Computed values

PBEsol gives trigonal BiSc2Sb (P3m1, #156) (SL with (m, n) = (2, 2)) an average volume per atom of 25.6 Å³/atom.

N12 gives tetragonal NbGeP (P4/nmm, #129) an average volume per atom of 15.2 Å³/atom.

PET-OMat-S+D3(BJ) (machine-learned potential) gives Kr (Fm-3m) (at 2 GPa) an average volume per atom of 39.0 Å³/atom.

BEEF-vdW gives cubic Ir2LiSi (Fm-3m, #225) an average volume per atom of 12.3 Å³/atom.

PBEsol gives tetragonal Mn2LaSi2C (P4/mmm, #123) (collinear AFM, moments changing sign from one (100) plane to the next) an average volume per atom of 13.6 Å³/atom.

r2SCAN gives NaCl-type barium polonide an average volume per atom of 46.7 Å³/atom.

r2SCAN gives Li3Ta8Os3Ir5Sn5Ge3 (Pmm2) an average volume per atom of 17.4 Å³/atom.

r²SCAN+U predicts that KCe2Br7 (Cmmm) has an average volume per atom of 39.7 Å³/atom.

r2SCAN predicts that hexagonal ScB3 (P6/mmm, #191) has an average volume per atom of 10.9 Å³/atom.

rVV10 predicts that trigonal AlSiS3 (P-31m, #162) has an average volume per atom of 20.0 Å³/atom.

r2SCAN gives hexagonal Au3Ta (P-6m2, #187) an average volume per atom of 17.6 Å³/atom.

r2SCAN gives orthorhombic Al2Zn2HgNb2Si2 (Cmcm, #63) an average volume per atom of 16.2 Å³/atom.

optB88-vdW gives tetragonal potassium niobate (uniaxial strain ε = -3% along [001]) (remark: doubtful) an average volume per atom of 12.8 Å³/atom. Experimentally, unstrained KNbO3 (P4mm) has a volume of 12.98 Å³/atom (diffraction).

r²SCAN+U+rVV10 predicts that NiNbF8 (P-1) has an average volume per atom of 13.0 Å³/atom.

r2SCAN gives trigonal IrCsSe2 (P-3m1, #164) an average volume per atom of 25.8 Å³/atom.

r2SCAN predicts that orthorhombic Ga2Ru (Fddd, #70) (external pressure of 4.5 GPa) has an average volume per atom of 13.7 Å³/atom.